First-principles data

[r2SCAN meta-GGA] La2PtCuSb4 [I-42m], no spin: incompressibility = 67 GPa
[GGA-PBE] LiB6C [#38]: volume = 7.6 Å³ per atom
[r2SCAN meta-GGA] Ti2NbSb [P42/mmc]: calculated density = 7.15 g/cm3, decomposition energy ΔEd (compound minus competing phases) = 28 meV atom⁻¹, cohesion energy = 4.98 eV per atom, N(EF) = 0.81 per eV per atom
[r2SCAN meta-GGA] ThB6 [#221]: minimum over directions of the r2SCAN phonon-limited resistivity ρ at 300 K = 6.66 μΩ cm, ρ_max/ρ_min over crystal directions in r2SCAN = 1, electrical resistivity due to phonon scattering at 77 K, calculated with Ziman's formula and the r2SCAN functional = 0.91 μΩ cm, temperature coefficient of the phonon-limited resistivity at 300 K in r2SCAN = 0.48 % per K, electron momentum relaxation time at 300 K (Drude model) = 16.9 fs, r2SCAN plasma frequency = 6.59 eV
[r2SCAN meta-GGA] TiNb2Ni4Pt3 [#8]: calculated density = 12.63 g/cm3, cohesion energy = 5.88 eV per atom, N(EF) = 0.45 per eV per atom
[PET-OMAD-S (machine-learned potential)] ZrIr2Zn [#225] (remark: without LO-TO splitting): top zone-centre optical mode = 216 1/cm
[r2SCAN meta-GGA] Ru3OsSi4 [Im-3m]: resistivity ρ at 300 K = 4.0 μΩ cm
[HSE06 hybrid DFT] NaBeAlP2 [#10]: magnetization M = 0.00 μB/atom
[r2SCAN meta-GGA] ScBeAsSe [#156]: E_form = -1.17 eV per atom
[r2SCAN meta-GGA] cubic Laves phase LaPt2: volume = 19.9 Å³ per atom [measured: volume = 19.58 Å³/atom (diffraction)]
[r2SCAN meta-GGA] NpPt2Si2 [I4/mmm]: calculated density = 13.01 g/cm3, decomposition energy ΔEd (compound minus competing phases) = 58 meV atom⁻¹, cohesion energy = 5.98 eV per atom, N(EF) = 0.66 per eV per atom
[GGA-PBE] NbVB [#69]: calculated density = 6.99 g/cm3, cohesion energy = 6.63 eV per atom, N(EF) = 0.72 per eV per atom
[r²SCAN+rVV10] K2BaO2 [P-4m2], (100) surface, another cut (remark: may be polar): surface energy σ = 0.43 J m-2
[PBEsol, quasi-harmonic to first order] Ac4Rh3 [#220]: average linear thermal expansion coefficient at 300 K (PBEsol) = 13.7 ×10⁻⁶ K⁻¹, PBEsol mean coefficient of linear thermal expansion (CLTE) between 300 and 1000 K = 13.8 ×10⁻⁶ K⁻¹, average Grüneisen parameter at 300 K (PBEsol) = 1.67, thermal pressure coefficient αK_T at 300 K (PBEsol) = 2.51 MPa/K
[r²SCAN+rVV10] TaSiAs [#129]: α_sol (flat surface) = 52 %, plasmonic figure of merit −ε′/ε″ at 633 nm = 0.00, reflectivity at 633 nm = 47 %, visible light transmission (VLT) at 10 nm film thickness = 22 %, variation of reflectance R with polarisation at 633 nm = 2 points, ratio of the second-largest to the largest principal plasma energy = 0.86
[HSE06 hybrid DFT] IrSi3BAs4 [#1]: calculated E_gap = 2.14 eV
[GGA-PBEsol] GeS [#160]: elastic modulus C44 = 54.80 GPa, Poisson's ratio (Hill) = 0.203, vL (polycrystal) = 4.808 km s⁻¹, polycrystalline transverse sound velocity = 2.934 km s⁻¹, Debye temperature from elastic wave velocities = 359.4 K
[r²SCAN+rVV10] Na4BaTe2 [#6], wavelength: 1550, thickness: 10: variation of reflectance R with polarisation at 1550 nm = 55 points
[r²SCAN+D4] CdB21N21 [#174]: volume = 11.8 Å³ per atom
[r2SCAN meta-GGA] LiAgC2 [P-6m2]: E_form = 0.34 eV per atom
[GLLB-SC] CdGeN2 [#166], in the ZnGeN2 lattice: directionally averaged hole effective mass (harmonic mean) = 0.563 m₀
[GGA-PBE] rutile PtO2 [#136]: volume = 11.3 Å³ per atom
[GGA-PBEsol] LiAgAuSn [#216]: electronic density of states near the Fermi level (within about 0.2 eV) = 0.227 states/eV per atom, elastic modulus C11 = 84.39 GPa, elastic modulus C12 = 86.93 GPa, elastic modulus C44 = 46.91 GPa
[r2SCAN meta-GGA] Na3BO3 [P-62m]: calculated E_gap = 4.02 eV
[r²SCAN+D4] Se2S3Cl2 [#5]: magnetization M = 0.00 μB/atom
[r2SCAN meta-GGA] Zr2TcH2 [#139]: calculated density = 7.35 g/cm3, decomposition energy ΔEd (compound minus competing phases) = -4 meV atom⁻¹, cohesion energy = 5.01 eV per atom, N(EF) = 0.36 per eV per atom
[r2SCAN meta-GGA] FeSb2O6 [#136] (remark: the magnetic order is undecided): largest atomic magnetic moment = 3.54 μ_B, magnetization = 0.47 T, magnitude of the spin polarisation P at the Fermi energy = 85 %, energy of the lowest non-ferromagnetic order relative to the ferromagnetic state = 3 meV per magnetic atom
[r2SCAN meta-GGA] LaNi3 [R-3m]: volume = 15.0 Å³ per atom [measured: volume = 15.56 Å³/atom (diffraction)]
[r2SCAN meta-GGA] Lu6YOs3 [P4mm]: highest Γ-point phonon frequency without LO–TO splitting = 187 1/cm, minimum optical vibrational frequency = 23 1/cm, in-phase vibration frequency of Y and its periodic replicas = 128 1/cm
[PW91] MoVC2 [#164] (remark: doubtful: it includes the strain energy of another functional's geometry): E_form = -0.14 eV per atom
[HSE06+D3] Na2HSI [R3m]: volume = 21.7 Å³ per atom
[r²SCAN+rVV10] ZrNCl [#166], 2D sheet, N = 2 layers: cleavage energy Ecl = 0.25 J m-2